Within revPBE0+SOC, TlNaCdSnS$_{4}$ [I-4] is found to have a mean atomic volume of 28.5 A^3/atom.
Within WC, Mg4IrPtAl2 [P-6m2] (at 2 GPa) is found to have a mean atomic volume of 17.2 A^3/atom.
Mn$_{7}$Ir [I4/mmm] was studied in PBEsol (remark: doubtful), where its mean atomic volume equals 11.3 A^3/atom.
Within HSE06, RbNa$_{2}$P [Pmmn] is found to have a mean atomic volume of 29.9 A^3/atom.
Measurements on Ge (Fd-3m) at ambient pressure find a volume of 22.63 Å³/atom (diffraction). Within PET-OMAD-S (machine-learned potential), α-germanium (under 3 GPa pressure) is found to have a mean atomic volume of 21.9 A^3/atom.
Within PET-MAD-S 1.6 (machine-learned potential), YHg$_{2}$Al$_{2}$ [I4/mmm] is found to have a mean atomic volume of 21.4 A^3/atom.
MgHfN$_{2}$ [P3m1] was studied in r2SCAN, where its mean atomic volume equals 12.4 A^3/atom.
Within r2SCAN+rVV10, Rb$_{3}$PS$_{4}$ (rubidium tetrathiophosphate) [Pnma] is found to have a mean atomic volume of 29.1 A^3/atom.
Within r2SCAN, Zr3MnAl3Ge2 [P-62m] is found to have a mean atomic volume of 17.2 A^3/atom.
When NiF2 (P42/mnm) is measured, the volume is 11.11 Å³/atom (diffraction). rutile nickel difluoride was studied in PBEsol, where its mean atomic volume equals 10.9 A^3/atom.
La$_{5}$ZnPb$_{3}$ [P6$_{3}$/mcm] was studied in r2SCAN, where its mean atomic volume equals 32.4 A^3/atom.
La4CoSn8 [Pmm2] was studied in r2SCAN, where its mean atomic volume equals 28.4 A^3/atom.